Calculated properties

Within DFT-PBEsol, GaAl2P2N in No. 44 is found to have a mean atomic volume of 17 A^3/atom.
Within DFT-PBEsol, TiWO5 in Pmc21 (+1.5% uniaxial strain along [100], other dimensions held) (remark: doubtful) is found to have a harmonic average of the effective mass of holes over crystal directions of 4.989 m₀.
Within r2SCAN+U, cupric oxide in No. 55 is found to have a mean atomic volume of 11 A^3/atom. Experimentally, CuO (C2/c) has a volume of 10.11 Å³/atom (diffraction).
Gd2SnI2 in P-3m1 was studied in r2SCAN+rVV10, where its θ_CW equals -88 K.
Within r2SCAN+rVV10, non-crystalline SiO2-ZnO (37 mol% ZnO, balance SiO2) (remark: a learned potential made the glass; this method failed its lab check; its conductivities tend to be low) is found to have an Allen–Feldman κ at 100 K of 0.410 W/mK, an Allen–Feldman κ at 150 K of 0.540 W/mK, an Allen–Feldman κ at 200 K of 0.628 W/mK, an Allen–Feldman κ at 250 K of 0.691 W/mK, an Allen–Feldman κ at 400 K of 0.802 W/mK and an Allen–Feldman κ at 500 K of 0.843 W/mK.
Within DFT-r2SCAN, a (11-20)-oriented PbBAsO5 surface in No. 144 is found to have a surface formation energy of 0.4 J/m^2.
Within r2SCAN+rVV10, amorphous Si60Na22Sr11Y7 oxide (remark: a learned potential made the glass) is found to have a density of 2.838 g/cm3, a modulus of elasticity of 58.710 GPa, an average number of nearest neighbors per cation of 4.746, a mean bond distance of 2.036 Å and an energy of formation ΔE_f of -2.989 eV per atom.
cubic Ni3B7O13Br was studied in DFT-r2SCAN, where its highest magnetic moment on any atom equals 1.66 μB, its spontaneous magnetization equals 0.00 T and its energy change from FM to the most stable non-FM ordering equals -21 meV per magnetic atom.
Within DFT-r2SCAN, a (001)-oriented LaVOSe2 surface in No. 12 (outermost layer half a plane of Se, subsurface half a plane of V, half a plane of Se and LaSe) is found to have a Δz of surface Se (positive away from the slab center) of -0.15 Å.
Within DFT-r2SCAN, amorphous Si0.511C0.278N0.211:H (10 at.% H, 2.580 g/cc) (remark: a learned potential made the glass) is found to have a static relative permittivity of 11.198.
Within DFT-r2SCAN, CaLaAl2Si2 in No. 164 is found to have a phonon-limited basal-plane resistivity at 300 K of 48.76 μΩ cm, a c-axis electron-phonon resistivity at 300 K of 86.96 μΩ cm, a dimensionless electron–phonon coupling λ_el-ph of 0.676 and an electron MFP at 300 K of 4.274 nm.
Sr3GaN3 in No. 62 was studied in DFT-HSE06, where its calculated lowest direct bandgap equals 2.07 eV and its calculated fundamental gap including spin–orbit effects equals 2.07 eV.
Within r2SCAN shifted to the HSE06 gap, CaBi4O9 in No. 13 is found to have a calculated energy difference ΔE (absorption onset minus band gap) of 0.26 eV, a direct absorption onset at α = 10 μm⁻¹ of 2.61 eV, an α_dir(589 nm) of 0.00 per μm and an ideal solar cell efficiency for a 0.5 μm thick absorber with direct absorption only of 12.1 %.
Sc3IrC4 in Immm was studied in r2SCAN + spin-orbit coupling (remark: The undoped crystal's own electrons and holes change the coefficient by 10 μV/K or more up to 10²¹ per cm³ at 300 K, up to 10²¹ at 600 K and up to 10²¹ at 900 K, and the second set's often at heavier doping and lower temperature too. Those values hang on the overlap, and on giving electrons and holes the same relaxation time. r2SCAN can close a real gap), where its S_undoped(300 K) equals 8 uV/K, its S_undoped(600 K) equals 15 uV/K and its S_undoped(900 K) equals 20 uV/K.
Within DFT-r2SCAN, ZrTaSn in No. 139 is found to have a 5p-projected electron count per Sn site in the occupied bands of 3.0 and an occupied Sn 5p band center relative to the Fermi level of -2.91 eV.
Within DFT-r2SCAN, ScPd5Au6 in No. 71 is found to have a Sc–Pd nearest-neighbor distance of 2.79 Å and a Pd–Au nearest-neighbor distance of 2.80 Å.
Within r2SCAN+rVV10, LaZn(110) [Pm-3m] grown on BP(110) [F-43m] (remark: this method failed a lab check: work of separation) is found to have an ideal work of separation of 2.39 J/m^2.
Within r2SCAN0, LaHBrI in No. 160 is found to have a calculated smallest valence-to-conduction band gap at the same k-point of 5.522 eV.
Within DFT-r2SCAN, Cu2InAl3 in No. 115 is found to have a bare conduction-electron plasma energy E_p of 7.79 eV, an unscreened plasma energy (minimum over polarisation directions) of 7.40 eV, an energy of the lowest plasmon mode of 14.36 eV, a solar-weighted absorptance of an optically thick sample of 30 %, a daylight transmittance of a 10 nm film of 25 % and a width of the hyperbolic region of 0.00 eV.
pyrochlore In2Ir2O7 was studied in DFT-r2SCAN, where its calculated bandgap equals 0.0 eV.
A neutral F monovacancy (V_F) in MnCrF5 in No. 15 (site 8f at 0.02 0.3 0.97, F-rich) was studied in r2SCAN+U, where its net moment change equals 1 μB.
Within r2SCAN+rVV10 with HSE06 band edges, Pnma LaGaO3(100) on I4mm BaSrTi2O6(100) [perovskite (110)] is found to have a ΔE_v (LaGaO3 relative to BaSrTi2O6) of -0.17 eV and a ΔE_c (LaGaO3 relative to BaSrTi2O6) of 2.02 eV.
C incorporated on the O sublattice (C_O) in arsenic pentoxide in No. 92 (site 8b at 0.02 0.76 0.67) was studied in r2SCAN with HSE06 band edges (remark: further charges may be stable), where its PL band width W(300 K) for hole capture by the -2 state equals 0.57 eV.
The (010) surface of Cs2MgS2 in Ibam was studied in DFT-r2SCAN, where its VBM depth below vacuum equals 3.3 eV.